Simulation summary

| Compound | Symmetry | experiment | Method | Result |
|---|---|---|---|---|
| TaZrC₂ | I4₁/amd | - | DFT-r2SCAN | near-Fermi-level density of states (DOS, window half-width ≈ 0.2 eV) 0.264 states/eV per atom |
| HfGeS | P4/nmm | a = 3.61, c = 7.94 Å (diffraction), density 9.09 g/cm³ (tetragonal, X-ray density) | DFT-PBEsol | lattice constant a 3.589 Å; cell parameter along the c axis 7.856 Å; ρ 9.296 g/cm^3; mean nearest-neighbour distance 2.624 Å; avg. distance from Ge to its 8 NNs 2.675 Å |
| SrSeO3 | P21/m | - | DFT-r2SCAN | net spin moment 0.00 μB/atom |
| CaGeTe2 | Fd-3m | - | r²SCAN+rVV10, averaged at 300 K | mean hole effective mass m_h* 0.82 m0 |
| RhI₃ | C2/m | density 6.4 g/cm³ (monoclinic, 298 K) | r²SCAN+rVV10 | ρ 6.17 g/cm^3; E_hull (compound itself excluded from the hull) -236 meV atom⁻¹; crystal binding energy relative to isolated atoms 2.90 eV/atom |
| rocksalt YN | - | band gap 1.5 eV | GW (G0W0@r²SCAN) | calculated VBM–CBM gap 1.12 eV |
| ZrFe₂Ge₂ | I4/mmm | - | DFT-r2SCAN | E_f -0.35 eV/atom |
| NiTa5S4 | Aem2 | - | DFT-r2SCAN | maximum atomic magnetic moment μ_max 0.89 μB; net magnetization 0.00 T; magnitude of the spin polarisation P at the Fermi energy 0.0 %; energy by which FM order is favored over the best competing order -13 meV per magnetic atom |